CuHfTiS4 (space group Imma, no. 74) by HSE -> calculated band gap 0.5 eV
BiFeB2O6 (space group R-3, no. 148), constrained to the YFeB2O6 lattice by HISS -> calculated band gap 3.7 eV
ThIBr3 (space group C2/m, no. 12) by r2SCAN+rVV10 -> calculated band gap 3.2 eV
SnGeO4 (space group Pmma, no. 51), 2/2 SL by GW (G0W0 from PBE) -> calculated band gap 3.1 eV
CsTlGeOS2 (space group C2/m, no. 12) by HSE -> calculated band gap 3.5 eV
BaCa2Zn2Ge2 (space group R-3m, no. 166) by r²SCAN -> calculated band gap 0.0 eV
Cs6NbF12 (space group R-3) by HSE -> calculated band gap 0.0 eV
Lu2Mo3O12 (lutetium molybdate) (space group P-421m, no. 113) by HSE -> calculated band gap 5.0 eV
C18H8N4O2 (space group C2/m, no. 12), uniaxial ε_[100] = +2%, ε⊥ = 0 by DD-PBE0 -> calculated band gap 3.8 eV
Na2AgPO4(100) surface (space group I-42m, no. 121), 12.1-Å-thick slab by HLE17 -> calculated band gap 1.9 eV
TiSnF6 (space group P2/c, no. 13) by HSE -> calculated band gap 4.3 eV
NaGaTe2 (space group P-4m2, no. 115) by HSE12s -> calculated band gap 1.1 eV
CaWSbO6 (space group C2/c) by HSE -> calculated band gap 1.4 eV
SrMgNBr (space group R-3m) by DD-PBE0 -> calculated band gap 3.4 eV
Lu7InO12 (space group Pm), on the lattice of Sc7InO12 by HSE -> calculated band gap 4.5 eV
PrP (praseodymium monophosphide) (space group Fm-3m, no. 225) by HSE (remark: 4f levels left out) -> calculated band gap 0.0 eV
Y5CS5(100) surface (space group C2/m, no. 12), 17.2-Å-thick slab by HSE -> calculated band gap 0.0 eV
LiCaInN2 (space group P21/c, no. 14) by HSE -> calculated band gap 2.1 eV
GaPGeS (space group P3m1, no. 156) by HSE06+D3(BJ) -> calculated band gap 1.3 eV
BaScHg2Al2 (space group P-3m1, no. 164) by r²SCAN -> calculated band gap 0.0 eV
chrysene (C18H12), under 2 GPa pressure by HSE06+D3 -> calculated band gap 3.0 eV; vs measured: C18H12 (C2/c) at ambient pressure: optical gap = 3.3 eV (20 K, transmission EELS)
BiVO4 (bismuth vanadium tetraoxide) (space group P21/m, no. 11) by HSE -> calculated band gap 4.1 eV
C6H11Cl3O2 (space group P21, no. 4) by GW (G0W0 from r2SCAN) -> calculated band gap 9.2 eV
Ba3Cu2Fe2O5Se2 (space group I4/mmm, no. 139) by HSE -> calculated band gap 1.5 eV
Bi23IrO36 (space group P1, no. 1) by r²SCAN -> calculated band gap 1.5 eV
HfMnCo4 (space group F-43m, no. 216) by r²SCAN -> calculated band gap 0.0 eV
Sc4Pd3Sn (space group R-3m, no. 166) by r²SCAN -> calculated band gap 0.0 eV
Tm3CuO6 (space group P-1, no. 2) by HSE (remark: 4f levels left out) -> calculated band gap 2.1 eV
La2AgSi (space group P21/m, no. 11) by r²SCAN -> calculated band gap 0.0 eV
C14H18Br4GeN2 (space group C2/m, no. 12) by r2SCAN+rVV10 -> calculated band gap 2.1 eV
Au2POF5 (space group Imm2, no. 44), constrained to the Ag2POF5 lattice by HSE -> calculated band gap 2.5 eV
Rb2CoTiS4 (space group Fddd, no. 70) by HSE -> calculated band gap 2.8 eV